* C<sub>8</sub>H<sub>16</sub>N<sub>2</sub>O<sub>8</sub>S<sub>2</sub> (space group P-1): HSE theoretical minimum direct band gap 4.74 eV, theoretical energy gap including spin-orbit interaction 4.72 eV
* francium gallium fluoride (Fr<sub>2</sub>GaF<sub>5</sub>) (space group P4/mmm): HSE theoretical minimum direct band gap 7.37 eV, theoretical energy gap including spin-orbit interaction 6.87 eV, theoretical minimum direct band gap with spin-orbit coupling 6.87 eV
* BSe (space group Fmm2): HSE theoretical minimum direct band gap 3.97 eV, theoretical energy gap including spin-orbit interaction 2.68 eV
* cesium potassium molybdenum bromide (CsKMoBr<sub>6</sub>) (space group P312): HSE theoretical minimum direct band gap 1.55 eV
* C13H7CdNO5 (space group P-1): r2SCAN+rVV10 theoretical minimum direct band gap 3.19 eV
* Ag2HgSiSe2S2 (space group Fmm2): HSE theoretical minimum direct band gap 1.29 eV, theoretical energy gap including spin-orbit interaction 1.06 eV, theoretical minimum direct band gap with spin-orbit coupling 1.27 eV
* neptunium chloride (NpCl<sub>4</sub>) (space group I4<sub>1</sub>/amd): HSE theoretical minimum direct band gap 2.75 eV
* barium bismuth sulfide (Ba<sub>4</sub>Bi<sub>2</sub>S) (space group I4/mmm): HSE theoretical minimum direct band gap 1.00 eV, theoretical energy gap including spin-orbit interaction 0.54 eV, theoretical minimum direct band gap with spin-orbit coupling 0.54 eV
* Ba2SmReO6 (space group Fm-3m): HSE (remark: 4f levels left out) theoretical minimum direct band gap 1.26 eV
* MnBa<sub>2</sub>S<sub>3</sub>F<sub>2</sub> (space group Pnma): HSE theoretical minimum direct band gap 0.76 eV
* rubidium sodium cerium fluoride (Rb<sub>2</sub>NaCeF<sub>8</sub>) (space group I-4m2): HSE theoretical minimum direct band gap 0.39 eV
* strontium indium tantalum oxide (Sr<sub>2</sub>InTaO<sub>6</sub>) (space group C2/m): HSE theoretical minimum direct band gap 5.75 eV, theoretical energy gap including spin-orbit interaction 5.73 eV, theoretical minimum direct band gap with spin-orbit coupling 5.73 eV; vs measured: Sr2InTaO6 (P21/c): band gap 3.84 eV (powder, diffuse reflectance)
* Li2TlAsS4 (space group I-42m): HSE theoretical minimum direct band gap 2.36 eV, theoretical energy gap including spin-orbit interaction 2.23 eV, theoretical minimum direct band gap with spin-orbit coupling 2.35 eV
* AlSbO<sub>4</sub> (space group P-42<sub>1</sub>m): HSE theoretical minimum direct band gap 3.66 eV
* Hg<sub>2</sub>SiSe<sub>4</sub> (space group P-42m): r²SCAN theoretical minimum direct band gap 1.03 eV
* thallium dysprosium selenide (TlDySe<sub>2</sub>) (space group R-3m): r2SCAN+rVV10 (remark: 4f levels left out) theoretical minimum direct band gap 2.33 eV, theoretical energy gap including spin-orbit interaction 1.34 eV, theoretical minimum direct band gap with spin-orbit coupling 2.16 eV
* barium ruthenium oxide (Ba<sub>3</sub>RuO<sub>6</sub>) (space group P2<sub>1</sub>/c): r²SCAN theoretical minimum direct band gap 0.18 eV
* cadmium indium tin arsenide (CdIn<sub>2</sub>SnAs<sub>4</sub>) (space group I-42m): HSE06+D3 theoretical minimum direct band gap 0.51 eV, theoretical energy gap including spin-orbit interaction 0.41 eV, ρ<sub>calc</sub> 5.80 g/cm3, energy relative to competing phases 2 meV atom⁻¹
* Rb<sub>3</sub>SeF (space group Pm-3m): HSE theoretical minimum direct band gap 3.03 eV, theoretical energy gap including spin-orbit interaction 2.91 eV, theoretical minimum direct band gap with spin-orbit coupling 2.91 eV
* lanthanum bismuth oxide (La<sub>2</sub>Bi<sub>4</sub>O<sub>9</sub>) (space group C2): GW (G0W0 from r2SCAN) theoretical minimum direct band gap 2.86 eV, quasiparticle weight at the valence band maximum 0.75, QP renormalization factor Z<sub>CBM</sub> 0.80, theoretical energy gap including spin-orbit interaction 2.69 eV, theoretical minimum direct band gap with spin-orbit coupling 2.80 eV
* Cs2BrF (space group P4/nmm): HSE theoretical minimum direct band gap 5.45 eV, theoretical energy gap including spin-orbit interaction 5.27 eV, theoretical minimum direct band gap with spin-orbit coupling 5.27 eV
* silver zinc vanadium oxide (AgZnVO<sub>4</sub>) (space group I-4): GW (G0W0 from r2SCAN) theoretical minimum direct band gap 4.34 eV, quasiparticle weight at the valence band maximum 0.74, QP renormalization factor Z<sub>CBM</sub> 0.80, theoretical energy gap including spin-orbit interaction 4.12 eV, theoretical minimum direct band gap with spin-orbit coupling 4.25 eV
* rhodium tungsten oxide (Rh<sub>2</sub>WO<sub>6</sub>) (space group P4<sub>2</sub>/mnm): HSE theoretical minimum direct band gap 1.32 eV, theoretical energy gap including spin-orbit interaction 1.19 eV
* potassium silver mercury bromide (K<sub>3</sub>Ag<sub>3</sub>HgBr<sub>8</sub>) (space group R-3m): r2SCAN+rVV10 theoretical minimum direct band gap 1.88 eV, theoretical energy gap including spin-orbit interaction 1.72 eV